At the PBEsol level, a neutral zirconium-on-tungsten antisite in Zr3W2Si3 (P6_3/mcm, #193) (periodic cell with 32 atoms) shows an average outward displacement of the defect's nearest neighbors of 0.052 Å and a largest displacement of a host atom of 0.072 Å.
At the r2SCAN level, 10% CdTe-alloyed ZnTe:As (N_As = 10^20.2 cm⁻³, T_growth = 1000 °C, anion share = 0.2) shows a log₁₀ of the valence-band hole concentration in cm⁻³ of 20.20 and a common logarithm of the compensating charge per cubic centimetre of 16.59.
At the HSE06 level, KCuO (Cmcm, #63) shows an E_f of -1.0 eV per atom.
According to HSE06, Na6Pt3H10 (Fmmm) has a computed direct band gap of 2.68 eV.
At the r²SCAN level, ZrMoTc2 (P4/mmm) shows a mass density of 9.77 g/cm^3, a formation energy ΔEcp relative to the most competing phases of 18 meV atom⁻¹ and a D(EF) of 0.34 per eV per atom.
According to AMSET (r2SCAN's bands fitted to HSE06's, with spin-orbit coupling), lanthanum oxytelluride (La2O2Te) (I4/mmm, #139) (temperature: 300, bands: hse06, carriers: holes, doping: 19) has an AMSET hole drift mobility at T = 300 K of 24 cm2/V·s, a μh (AMSET, 300 K, second-best axis) of 34 cm2/V·s, a polar optical phonon (POP) fraction of intrinsic hole scattering at 300 K of 94 %, an inverse hole lifetime due to polar phonons in the impurity-free crystal at 300 K of 129.4 per ps, an AMSET carrier mobility at a p-type doping level of 10¹⁹ cm⁻³ and T = 300 K of 38 cm2/V·s and a hole conductivity σp from AMSET (10¹⁹ holes/cm³, 300 K) of 62 S/cm.
According to r²SCAN, CeRu3Si2 (P6/mmm, #191) has an E_f of -0.7 eV per atom.
At the r2SCAN+U level, Cs2NiO3 (Cmcm, #63) shows a volume per atom of 22 Å³ per atom.
According to r2SCAN+rVV10, LiSrGe2 (Pnma, #62) has a mass density of 4.38 g/cm^3, a formation energy ΔEcp relative to the most competing phases of 10 meV atom⁻¹, an atomisation energy per atom of 3.53 eV per atom and a D(EF) of 0.38 per eV per atom.
At the PBEsol level, antifluorite Li2S (Fm-3m) (+3% biaxial strain in the (110) plane, other dimensions held) shows an E(ε) − E(0) of 7.947 meV atom⁻¹ and a half-trace of the in-plane stress tensor (compression negative) of 2.811 GPa.
At the HSE06 level, ordered Cs0.5Rb0.5PdTe2 (P2/c, #13) shows a computed direct band gap of 1.10 eV.
At the r²SCAN level, monoclinic Li2MnO3 shows a largest atomic magnetic moment of 2.48 Bohr magnetons, a magnetization of 0.00 T and an energy gain of the FM state over the most stable alternative spin configuration of -1 meV per magnetic atom. When it is measured, the ordered moment is 2.296 μB (single crystal, for Mn, 10 K, single-crystal neutron diffraction).
According to r²SCAN, Ba2Gd2O5 (R-3m, #166) has a volume per atom of 17 Å³ per atom.
According to MACE-MPA-0+D3(BJ) (machine-learned potential), Mo2S3Se (C2/m) has a volume per atom of 18 Å³ per atom.
According to r²SCAN, La9Ni2Te8 (C2/m, #12) (without spin polarization) has a computed VBM–CBM gap of 0.0 eV.
According to HSE06, Au2Re3Se6 (C2/c) has a computed VBM–CBM gap of 1.2 eV.
According to LDA, calcite-type scandium borate (R-3c, #167) (fixed InBO3 cell) has a CBM effective mass of 1.43 m_0.
At the r2SCAN, for the best-conducting or the mean polarisation level, RhAuAl4 (I41/amd) shows a lowest plasmon energy for the electric field along the most conductive direction or averaged over directions of 16.85 eV.
According to SevenNet-0+D3(BJ) (machine-learned potential), InAlO3 (R3, #146) has an E_f of -2.3 eV per atom.
At the MACE-MPA-0 (machine-learned potential) level, TiVSi2 (P4/mmm, #123) shows a softest optical mode frequency at q = 0 (negative if unstable) of 26.12 cm-1.
According to PET-OMAD-S+D3(BJ) (machine-learned potential), a 2D sheet of 3R-molybdenum diselenide (R3m, #160) (4-layer) has a cleavage energy of 0.9 J m⁻².
According to r2SCAN+rVV10, InTe (P63/mmc) has an E_f of -0.4 eV per atom. When InTe (I4/mcm) is measured, the formation enthalpy is -71.2 kJ/mol (298.15 K, direct synthesis in a calorimetric bomb).
According to r2SCAN+D4, GaAlCl4 (P4/nbm) has a mass density of 2.48 g/cm^3.
At the r²SCAN level, K2MnBr6 (I4/m, #87) shows a mass density of 3.73 g/cm^3, a formation energy ΔEcp relative to the most competing phases of -29 meV atom⁻¹ and an atomisation energy per atom of 2.79 eV per atom.